{"formula": "Ti3NbH8", "sg": "Pm-3m", "xc": "MS2", "E_f [eV per atom]": -0.49}
{"formula": "LiVF4", "sg": "I41md", "xc": "hybrid DFT (HSE06)", "calculated lowest direct bandgap [eV]": 3.41}
{"formula": "Fe3Zn", "sg": "P4/mmm", "xc": "DFT (r2SCAN)", "largest site-resolved magnetic moment [μ_B]": 2.75, "volume magnetization μ0M [T]": 1.88, "abs((N_↑ − N_↓)/(N_↑ + N_↓)) at EF [%]": 66, "magnetic energy difference ΔE = E_other − EFM (lowest-energy other order) [meV per magnetic atom]": 136.8}
{"formula": "KWSbO₆", "sg": "#36", "xc": "DFT (r2SCAN)", "ρ_calc [g/cm^3]": 5.81, "E_compound − E_competing phases [meV atom⁻¹]": 64, "E_coh [eV per atom]": 5.16, "observed": "KWSbO6 (pyrochlore-related, Fd-3m): density 5.4886 g/cm³ (powder, calculated from X-ray cell)"}
{"formula": "titanium niobium germanide TiNb₂Ge₂", "sg": "#26", "xc": "DFT (r2SCAN)", "magnetic moment [μ_B/atom]": 0.00}
{"formula": "KB₅C", "sg": "#139", "xc": "DFT (r2SCAN)", "magnetic moment [μ_B/atom]": 0.00}
{"formula": "CuPt-ordered In₀.₅Ga₀.₅Sb", "case": "4 GPa", "xc": "DFT (r2SCAN)", "remark": "without LO-TO splitting", "highest Γ-point phonon frequency [cm^-1]": 227}
{"formula": "In5GaSe5S", "sg": "Cm", "case": "sheet, 2 layers", "xc": "PET-OMat-S+D3(BJ) (machine-learned potential)", "energy of cleavage [J/m2]": 0.31}
{"formula": "PtBe intermetallic", "sg": "#198", "xc": "DFT (r2SCAN)", "cell volume per atom [Å3/atom]": 11.8}
{"formula": "barium lead sulfide Ba₃PbS₄", "sg": "#221", "xc": "r²SCAN+rVV10", "E_f [eV per atom]": -1.99}
{"formula": "Co2MnO4", "sg": "Imma", "xc": "DFT (r2SCAN)", "remark": "the magnetic order is undecided", "largest site-resolved magnetic moment [μ_B]": 2.69, "volume magnetization μ0M [T]": 0.49, "abs((N_↑ − N_↓)/(N_↑ + N_↓)) at EF [%]": 91, "magnetic energy difference ΔE = E_other − EFM (lowest-energy other order) [meV per magnetic atom]": -83, "observed": "Co2MnO4 (spinel, Fd-3m): saturation moment per atom 0.0057 μB"}
{"formula": "mercury indium niobium fluoride Hg₂InNbF₆", "sg": "#146", "xc": "r²SCAN+rVV10", "lowest principal plasma energy [eV]": 0.23, "planar-surface αs [%]": 54, "LSPR quality factor −ε′/ε″ (λ = 633 nm)": 1.16, "R at 633 nm [%]": 54}
{"formula": "NiAs-type PtSn", "sg": "#194", "case": "biaxial ε∥ = -2.4%, (0001) plane", "xc": "optB88-vdW", "cell volume per atom [Å3/atom]": 20.3, "observed": "unstrained PtSn (P63/mmc): volume 19.91 Å³/atom (diffraction)"}
{"formula": "PaRuSn intermetallic", "sg": "#62", "xc": "PBEsol, from the Fermi surface", "mean plasma frequency [eV]": 2.87}
{"formula": "Pt₂Ga₃ intermetallic", "sg": "#164", "case": "biaxial ε∥ = +1.5%, (0001) plane", "xc": "DFT (r2SCAN)", "bulk resistivity × MFP, c direction [10⁻¹⁶ Ω m²]": 22.39, "strain energy per atom [meV atom⁻¹]": 3.513, "mean biaxial stress (tension positive) [GPa]": 2.413}
{"formula": "neodymium rhodium germanide NdRhGe₃", "sg": "#107", "xc": "DFT (r2SCAN)", "ρ_calc [g/cm^3]": 7.95, "E_compound − E_competing phases [meV atom⁻¹]": -11, "DOS at EF [per eV per atom]": 0.30}
{"formula": "Pd₂AuCuSn intermetallic", "sg": "#156", "xc": "PET-MAD-S 1.6 (machine-learned potential)", "cell volume per atom [Å3/atom]": 18.0}
{"formula": "WSiC₂", "sg": "#160", "xc": "PET-OMAD-S (machine-learned potential)", "lowest q = 0 optical phonon frequency ν_opt (minus sign if imaginary) [cm^-1]": 128.7}
{"formula": "magnesium copper germanide MgCuGe", "sg": "#129", "xc": "DFT (r2SCAN)", "lowest principal plasma energy [eV]": 4.82, "planar-surface αs [%]": 40, "LSPR quality factor −ε′/ε″ (λ = 633 nm)": 0.38, "R at 633 nm [%]": 56}
{"formula": "MgPdSn intermetallic", "sg": "#129", "xc": "r²SCAN, for the best-conducting or the mean polarisation", "remark": "above a zero of ε1 at 2.61 eV that is too damped to count", "lowest plasmon energy for the most conductive or the average polarisation [eV]": 13.79}
{"formula": "NaSr₂SbS₄", "sg": "#8", "xc": "DFT (r2SCAN)", "r2SCAN electronic dielectric constant": 5.14}
{"formula": "chalcopyrite MnGeAs₂", "xc": "DFT (r2SCAN)", "calculated E_gap [eV]": 1.08}
{"formula": "rubidium platinum selenide Rb₂PtSe₂", "sg": "#71", "xc": "DFT (PBE)", "ρ_calc [g/cm^3]": 5.70, "E_compound − E_competing phases [meV atom⁻¹]": -57, "E_coh [eV per atom]": 3.36}
{"formula": "bismuth scandium niobium oxide BiScNb₂O₈", "sg": "#5", "xc": "DFT (r2SCAN)", "cell volume per atom [Å3/atom]": 12.1}
{"formula": "sinoite (Si₂ON₂)", "xc": "DFT (r2SCAN)", "ρ_calc [g/cm^3]": 2.80, "E_coh [eV per atom]": 6.18, "observed": "density 2.84 g/cm³ (sinoite, calculated density)"}
{"formula": "KI", "sg": "Pm-3m", "xc": "DFT-LDA", "directional harmonic mean hole mass ⟨1/mh*⟩⁻¹ [m0]": 0.671}
{"formula": "ThCo₃Ni₂ intermetallic", "sg": "#191", "xc": "DFT (r2SCAN)", "largest site-resolved magnetic moment [μ_B]": 1.69, "volume magnetization μ0M [T]": 0.00, "abs((N_↑ − N_↓)/(N_↑ + N_↓)) at EF [%]": 0.0, "magnetic energy difference ΔE = E_other − EFM (lowest-energy other order) [meV per magnetic atom]": -22}
{"formula": "PbPd(CO₃)₂", "sg": "#2", "xc": "DFT (r2SCAN)", "calculated E_gap [eV]": 2.06}
{"formula": "Si₂P₂O", "sg": "#36", "xc": "DFT (PBEsol)", "E_f [eV per atom]": -0.81}
{"formula": "rock-salt TiC", "sg": "Fm-3m", "case": "+1.6% biaxial strain in the (110) plane", "xc": "DFT (r2SCAN)", "lowest q = 0 optical phonon frequency ν_opt (minus sign if imaginary) [cm^-1]": 468.5}
{"formula": "ordered Mg₀.₅Zn₀.₅Te", "sg": "#115", "xc": "hybrid DFT (HSE06)", "calculated E_gap [eV]": 2.50}
{"formula": "Pt3Ga", "sg": "I4/mcm", "xc": "DFT (PBEsol)", "E_f [eV per atom]": -0.46, "observed": "Pt3Ga (Pm-3m): formation enthalpy -165 kJ/mol (powder, direct synthesis calorimetry at 1373 K)"}